Simulation summary

[DFT-HSE06] Be5Si2N6 (Cm), no spin: calculated electronic band gap = 4.1 eV
[r2SCAN+rVV10] Tl5BiS4 (C2/m): mean atoms-in-molecules (AIM) charge on Tl = 0.51 e, mean atoms-in-molecules (AIM) charge on Bi = 1.36 e, mean atoms-in-molecules (AIM) charge on S = -0.98 e
[r2SCAN with HSE06 band edges] tetragonal SrZrO3 (I4/mcm), Zr on Sr's site, in the growth that favours it most (remark: further charges may be stable; The perfect crystal gains by a distortion that a defect or a carrier set off in another calculation, so it is probably unstable at 0 K, and these numbers are for the undistorted form): defect formation energy E^f for a mid-gap Fermi level = -1.83 eV
[DFT-HSE06] Rh2O3(II)-type Fe2O3 (Pbcn): optical permittivity ε_opt = 6.34, refractive index (RI) = 2.52, birefringence = 0.122, normal-incidence reflectivity from ε∞ = 0.186, electronic polarizability = 7.54 Å³ per formula unit; vs expt.: Fe2O3 (R-3c): electronic permittivity = 6.7 (single crystal, along c, infrared reflectivity); Fe2O3 (haematite, R-3c): size of the birefringence = 0.28 (at 589 nm); Fe2O3 (hematite, R-3c): refractive index = 3.22 (at 589 nm)